crystal; symmetry; case; experiment; theory; average volume per atom [A^3/atom]
Au2O3; Fdd2, No. 43; -; volume 12.95 Å³/atom (diffraction); r²SCANh; 13.1
ZrTa2C; Cmmm, No. 65; -; -; r²SCAN+SOC; 16.3
InCuAl2O4; P-6m2, No. 187; -0.75% uniaxial strain along [11-20]; -; r²SCAN; 10.8
IrAg7; Fm-3m, No. 225; at 9 GPa; -; CHGNet 0.3.0 (machine-learned potential); 16.3
TiNbAl; Pnma, No. 62; -; -; r²SCAN; 16.9
Sc4CuZn2Al; R-3m; -; -; r²SCAN; 18.3
CoBe2B; Pnma, No. 62; -; -; r²SCAN; 7.6
Ta3W2CN4; P3m1, No. 156; -; -; r²SCAN; 10.6
FeGa; Pm-3m, No. 221; -; FeGa (R-3m): volume 13.33 Å³/atom (diffraction); GGA-PBEsol; 11.6
Tl2GeTe; I-42d; -; -; PET-OMat-S (machine-learned potential); 36.9
TlGaSi3O8; P-1, No. 2; -; -; r²SCAN; 14.6
RuCuAl2; Cmmm, No. 65; -; -; r²SCAN+rVV10; 13.0
Rb2LiIrO6; Fm-3m; -; -; DFT-LDA; 12.7
La2YZrP4; P2/m; -; -; r²SCAN; 23.8
CdCl2; R-3m; -; volume 24.94 Å³/atom (diffraction); rev-vdW-DF2; 25.0
PdGe; P213, No. 198; at 10 GPa; PdGe (Pnma) at ambient pressure: volume 15.75 Å³/atom (diffraction); PET-OMAD-S (machine-learned potential); 14.4